DFT results

Q: What does r2SCAN+rVV10 give for trigonal Si$_{4}$BiAs$_{5}$ (P-3m1, no. 164)?
A: The atomic volume is 25 A^3/atom.

Q: What does HSE06+D3 give for WI4Br2 (C2/m)?
A: The atomic volume is 32 A^3/atom.

Q: What does r²SCAN give for Nb$_{2}$CAs MAX phase?
A: The atomic volume is 14 A^3/atom.

Task: estimate the r2SCAN+rVV10 result for U2AsSe (C2/c).
Answer: atomic volume 25 A^3/atom

Task: estimate the r2SCAN+rVV10 result for CsAg2I2Cl (P4/mmm).
Answer: atomic volume 34 A^3/atom

Q: What does r²SCAN give for trigonal NaYSnF$_{6}$ (sodium yttrium tin fluoride) (P3, no. 143)?
A: The atomic volume is 13 A^3/atom.

Q: What does r²SCAN give for hexagonal PbS (lead sulfide) (P6$_{3}$/mmc, no. 194)?
A: The atomic volume is 27 A^3/atom.
Measurements on PbS (Fm-3m) find a volume of 26.15 Å³/atom (diffraction).

Q: What does GGA-PBE give for hexagonal Be (P6$_{3}$/mmc, no. 194) (-1.5% (10-10) biaxial strain)?
A: The atomic volume is 8 A^3/atom.
In the lab, unstrained Be (P63/mmc) shows a volume of 8.11 Å³/atom (diffraction).

Q: What does r²SCAN give for monoclinic Ba$_{2}$B$_{5}$O$_{9}$Cl (Cc, no. 9)?
A: The atomic volume is 13 A^3/atom.
Experiment gives Ba2B5O9Cl (Pnn2) a volume of 13.24 Å³/atom (293 K, diffraction).

Task: estimate the r2SCAN+U result for pyrochlore Lu$_{2}$V$_{2}$O$_{7}$.
Answer: atomic volume 11 A^3/atom

Q: What does r²SCAN give for tetragonal KNbN$_{2}$ (potassium niobium nitride) (P4$_{1}$2$_{1}$2, no. 92)?
A: The atomic volume is 19 A^3/atom.

Q: What does r²SCAN give for coesite (SiO2) (C2/c)?
A: The atomic volume is 11 A^3/atom.
In the lab, it shows a volume of 11.39 Å³/atom (diffraction).

Q: What does GGA-PBEsol give for half-Heusler LiZnP (at p = 3 GPa)?
A: The atomic volume is 15 A^3/atom.
In the lab, LiZnP (F-43m) at ambient pressure shows a volume of 16.08 Å³/atom (diffraction).

Q: What does Stillinger-Weber (force field) give for zinc-blende CdS (+2.25% (110) biaxial strain)?
A: The atomic volume is 26 A^3/atom.
In the lab, unstrained CdS (F-43m) shows a volume of 24.81 Å³/atom (diffraction).

Task: estimate the r²SCAN result for monoclinic ScVNi$_{2}$P$_{2}$ (scandium vanadium nickel phosphide) (P2$_{1}$/m, no. 11).
Answer: atomic volume 13 A^3/atom

Task: estimate the GFN1-xTB (tight binding) result for trigonal B$_{8}$P$_{7}$N (P3m1, no. 156).
Answer: atomic volume 11 A^3/atom

Q: What does r²SCAN give for tetragonal Ti$_{2}$PtCu intermetallic (I4/mmm, no. 139)?
A: The atomic volume is 15 A^3/atom.

Q: What does r²SCAN give for monoclinic Ta$_{2}$O$_{5}$ (tantalum oxide) (C2, no. 5)?
A: The atomic volume is 11 A^3/atom.
Experiment gives Ta2O5 (Pmmm) a volume of 12.73 Å³/atom (diffraction).

Q: What does r²SCAN give for cubic GdLuPd$_{2}$ intermetallic (Fm-3m, no. 225)?
A: The atomic volume is 21 A^3/atom.

Task: estimate the r²SCAN result for A15 V$_{3}$Co.
Answer: atomic volume 12 A^3/atom

Task: estimate the GGA-PBE result for cubic PbF$_{2}$.
Answer: atomic volume 18 A^3/atom
As measured, it has a volume of 18.02 Å³/atom (diffraction).

Task: estimate the r²SCAN result for CrV(BO3)2 (R-3).
Answer: atomic volume 9 A^3/atom

Q: What does r²SCAN give for tetragonal Sr$_{2}$GaO$_{3}$Cl (P4/nmm, no. 129)?
A: The atomic volume is 16 A^3/atom.

Task: estimate the PBEsol+D3 result for wurtzite GaN (-2.25% (0001) biaxial strain).
Answer: atomic volume 11 A^3/atom
Measurements on unstrained GaN (P63mc) find a volume of 11.52 Å³/atom (diffraction).